Simulation summary

Crystal  Symmetry  Case  Functional  Longitudinal speed of sound in a polycrystal [km/s]  Transverse speed of sound in a polycrystal [km/s]  Elastic Debye temperature [K]  measured
cesium rubidium telluride (CsRbTe)  P42/mmc, No. 131  -  PBEsol  2.259  1.146  101.3  -
cobalt silicide (CoSi)  P213, No. 198  cell parameters taken from VSi  PBEsol  4.122  3.057  417.3  unstrained CoSi (P213): Debye temperature 625 K (single crystal, from elastic constants, from measured low-temperature elastic constants)
Al6PAs5  Cm  -  PBEsol  6.068  3.398  398.7  -
Pd7Hg intermetallic  Fm-3m, No. 225  -  PET-MAD-S 1.6 (machine-learned potential)  4.127  1.833  247.0  -
Sc4Se5S  Pm  -  PBEsol  4.199  2.384  276.4  -
W3Ir intermetallic  Pm-3n, No. 223  -  SevenNet-0 (machine-learned potential)  4.795  2.009  269.1  -
CsRbTlInTe2  Pm, No. 6  -  PBEsol  2.053  1.063  102.1  -
NaSrZnBi intermetallic  F-43m, No. 216  -  SevenNet-0 (machine-learned potential)  2.501  1.050  113.2  -
HfCrIr6 intermetallic  P4/mmm, No. 123  -  PBEsol  5.423  3.149  428.6  -
Rb2SiGeH6  Pm, No. 6  -  HISS  2.840  1.642  204.4  -
Ti5Ir3 intermetallic  Im-3m, No. 229  -  PET-OMat-S (machine-learned potential)  5.061  2.545  342.7  -
MgZrIrNi intermetallic  F-43m, No. 216  -  PET-OMat-S (machine-learned potential)  4.606  2.058  274.1  -
GaIn4As3N2  Imm2, No. 44  -  PET-OMat-S (machine-learned potential)  4.364  2.331  276.3  -
ruthenium platinum phosphide (RuPtP)  F-43m, No. 216  -  SevenNet-l3i5 (machine-learned potential)  4.854  1.790  244.8  -
Al3Ga2N3As2  C2, No. 5  -  PET-OMat-S+D3(BJ) (machine-learned potential)  6.806  3.938  530.6  -
Y2Si3Ge  C2221, No. 20  -  PBEsol  5.209  2.576  321.0  -